Simulation summary

[GGA-PBEsol] AlSb (space group F-43m), +3% uniaxial strain along [110], other dimensions held: computed smallest valence-to-conduction band gap at the same k-point = 1.126 eV; vs experiment: unstrained AlSb (F-43m): smallest direct gap = 2.3 eV (300 K)
[GGA-PBEsol] wurtzite zinc(II) sulfide, biaxially strained by -3% in the (11-20) plane: computed smallest valence-to-conduction band gap at the same k-point = 2.248 eV; vs experiment: unstrained ZnS (2H, P63mc): band gap = 3.91 eV (2 K, gap at Gamma)
[LDA] orthorhombic stannous oxide (space group Cmc2_1): computed smallest valence-to-conduction band gap at the same k-point = 1.590 eV; vs experiment: SnO (P4/nmm): smallest direct gap = 2.5 eV
[LDA] antimony tritelluride, two-dimensional crystal: computed smallest valence-to-conduction band gap at the same k-point = 0.910 eV
[revPBE] tetragonal CdPbSe2 (space group P-4m2): computed smallest valence-to-conduction band gap at the same k-point = 1.245 eV
[HSE06@PBE] c-boron phosphide, +1% uniaxial strain parallel to [111]: computed smallest valence-to-conduction band gap at the same k-point = 4.144 eV; vs experiment: BP (F-43m): smallest direct gap = 4.25 eV (film, photo- and electroreflectance)
[GW (G₀W₀@PBE)] rock-salt BaSe (space group Fm-3m), -3% uniaxial strain along [111]: computed smallest valence-to-conduction band gap at the same k-point = 3.196 eV; vs experiment: unstrained BaSe (NaCl type, Fm-3m): smallest direct gap = 3.66 eV (single crystal, 2 K, direct gap at X point)
[PBE0@PBE] rutile SnO2 (space group P42/mnm), at 3 GPa: computed smallest valence-to-conduction band gap at the same k-point = 3.612 eV; vs experiment: SnO2 (P42/mnm) at ambient pressure: band gap = 3.6 eV (300 K, optical)
[GW (G₀W₀@PBE)] Mg3ZnO4 (space group Pm-3m), -3% biaxial strain in the (001) plane: computed smallest valence-to-conduction band gap at the same k-point = 5.813 eV
[LDA] 2H beta-gallium(II) selenide, two-dimensional crystal, 2 ML: computed smallest valence-to-conduction band gap at the same k-point = 1.629 eV; vs experiment: bulk GaSe (P63/mmc): smallest direct gap = 1.97 eV (powder, diffuse reflectance)
[LDA] alpha-magnesium hydride (space group P4_2/mnm): computed smallest valence-to-conduction band gap at the same k-point = 4.268 eV
[GW (G₀W₀@PBE)] rocksalt strontia (space group Fm-3m), under 12 GPa: computed smallest valence-to-conduction band gap at the same k-point = 4.873 eV; vs experiment: SrO (NaCl type, Fm-3m) at ambient pressure: smallest direct gap = 5.79 eV (single crystal, 2 K, direct gap at X point)
[GW (G₀W₀@PBE)] CuCl (space group Fm-3m): computed smallest valence-to-conduction band gap at the same k-point = 2.605 eV; vs experiment: CuCl (F-43m): band gap = 3.5 eV (direct)
[PBEsol+D3] orthorhombic ordered In0.75Al0.25Sb0.5P0.5 (space group Amm2), at the lattice parameters of In3AlAs2P2: computed smallest valence-to-conduction band gap at the same k-point = 0.216 eV
[GLLB-SC] BaAlSiH (space group P3m1), -2.4% uniaxial strain along [0001]: computed smallest valence-to-conduction band gap at the same k-point = 1.956 eV
[rev-vdW-DF2] GeBrI, two-dimensional crystal, bilayer, 0° twist, I atop Ge: computed smallest valence-to-conduction band gap at the same k-point = 2.225 eV